r2SCAN run on AgZn [#65] finished: mean atomic volume = 15.5 Å3/atom [experiment: AgZn (Pm-3m): volume = 15.72 Å³/atom (diffraction)]